Computed values

[HSE06] tetragonal GaKSe2 (I4/mcm): theoretical smallest valence-to-conduction band separation at the same k-point = 3.28 eV
[r2SCAN+rVV10] tetragonal Br2CeFr2I4 (I4/mmm): ρ = 5.28 g/cc, formation energy ΔEcp relative to the most competing phases = 5 meV per atom
[PBE] BiAuI4 (P2/m): formation enthalpy = -0.22 eV per atom
[r2SCAN] Heusler ScNi2Sn (Fm-3m): near-Fermi-level density of states (DOS, window half-width ≈ 0.2 eV) = 0.600 states/eV per atom, mean magnitude of the group velocity on the Fermi surface = 3.911 10⁵ m/s
[r2SCAN] tetragonal H8TaW2 (P4/mmm): formation enthalpy = 0.12 eV per atom
[r2SCAN] Sm7Rh3 (P63mc): ρ = 8.34 g/cc, density of states at the Fermi energy = 0.91 per eV per atom
[r2SCAN] monoclinic Br2CaCl4 (P2/m): ρ = 2.70 g/cc, formation energy ΔEcp relative to the most competing phases = 72 meV per atom, E_coh = 2.57 eV per atom
[r2SCAN+rVV10] rhombohedral In3Te4 (R-3m): cell volume per atom = 31.0 Å^3/atom
[r2SCAN] Au (Fm-3m), at 12 GPa: cell volume per atom = 16.7 Å^3/atom; vs experiment: Au (Fm-3m) at ambient pressure: volume 16.88 Å³/atom (293 K, diffraction)
[HSE (33% exact exchange) with PBEsol spin-orbit shift] beryllium-doped GaSb with a dopant concentration of 10^18.3 cm⁻³, annealed at 400 °C after growth at 400 °C, an anion share of 0.6 and a hydrogen partial pressure of 10^−1 bar: acceptor level above the valence band maximum = 0.0107 eV
[r2SCAN+U] KMn2F6 (Cm): cell volume per atom = 16.7 Å^3/atom
[r2SCAN] LiMgPdSi (F-43m): ρ = 4.82 g/cc, E_coh = 3.46 eV per atom, density of states at the Fermi energy = 0.288 per eV per atom
[r2SCAN] RbInSiSe4 (I-4): ρ = 4.09 g/cc, formation energy ΔEcp relative to the most competing phases = 24 meV per atom, E_coh = 3.42 eV per atom
[HSE06] tetragonal Ca4KS12Ta3 (I-42d): theoretical band gap = 3.32 eV
[r2SCAN] TiNb2CN2 (P-6m2): formation enthalpy = -1.06 eV per atom
[r2SCAN] hexagonal LiPt5 (P6/mmm): bulk elastic modulus = 179 GPa
[r2SCAN] alpha-lead tetrafluorostannate: ρ = 6.84 g/cc, E_coh = 4.09 eV per atom; vs experiment: density 6.57 g/cm³ (tetragonal, X-ray density)
[PBEsol] CsCl-type RuSi (Pm-3m): near-Fermi-level density of states (DOS, window half-width ≈ 0.4 eV) = 0.150 states/eV per atom, Hill-averaged shear modulus GH = 119.5 GPa, isotropic Young's modulus in the Voigt–Reuss–Hill (VRH) scheme = 313.4 GPa, C11 = 543.5 GPa, C12 = 144.3 GPa, C44 = 83.62 GPa
[PBEsol] cubic tantalum metal (Ta) (Im-3m): intrinsic resistivity at 300 K = 12.5 μΩ·cm; vs experiment: resistivity 13.5 μΩ cm (body-centered cubic, 293 K)
[r2SCAN] monoclinic H2MnNa2O (Cc): formation enthalpy = -0.82 eV per atom
[r2SCAN+rVV10] YTeCl (Pmmn): theoretical band gap = 1.49 eV
[PET-OMat-S (machine-learned potential)] trigonal AlBGaP3 (P3m1): bulk elastic modulus = 95 GPa
[rSCAN] rock-salt potassium fluoride, at 10 GPa: theoretical band gap = 7.96 eV; vs experiment: KF (Fm-3m) at ambient pressure: band gap 10.8 eV
[r2SCAN] Cs2Co2O5 (P-3c1): ρ = 3.63 g/cc, E_coh = 4.09 eV per atom